Calculated properties

MnGa2Br8 (C2/m) by HSE06 -> calculated smallest direct gap 3.97 eV
Na2PbCeSe4 (P2/m) by HSE06 -> calculated smallest direct gap 1.16 eV, calculated band-gap energy (incl. SOC) 0.95 eV, calculated E_g^dir (with SOC) 1.04 eV
AgScMoO5 (P63/mmc) by r²SCAN -> calculated smallest direct gap 2.51 eV
Cu3Nb(PO4)4 (Pm) by HSE06 -> calculated smallest direct gap 1.03 eV
C3H4N8O4 (P-1) by HSE06 -> calculated smallest direct gap 4.35 eV, calculated band-gap energy (incl. SOC) 4.29 eV
WSeS (P-3m1) by HSE06 -> calculated smallest direct gap 2.11 eV, calculated band-gap energy (incl. SOC) 1.33 eV, calculated E_g^dir (with SOC) 1.88 eV; vs experiment: WSeS (P3m1): optical gap = 1.89 eV (film, 1 layer, 4 K, reflectance contrast and photoluminescence); WSeS (alloy, P63/mmc): optical gap = 1.77 eV (1 layer, micro-photoluminescence peak)
Mg9N2Te6 (I-43m) by r2SCAN+rVV10 -> calculated smallest direct gap 0.89 eV
MnC6O2N6H8 (C2/m) by HSE06 -> calculated smallest direct gap 5.15 eV
BiTa2O6F (Imma) by r²SCAN -> calculated smallest direct gap 2.85 eV, calculated band-gap energy (incl. SOC) 2.35 eV
Eu2MgVO6 (C2/m) by HSE06 -> calculated smallest direct gap 0.61 eV
SrMnTeO6 (P312) by HSE06 -> calculated smallest direct gap 4.29 eV, calculated band-gap energy (incl. SOC) 4.25 eV
V2O3F3 (P1) by r2SCAN+U -> calculated smallest direct gap 1.51 eV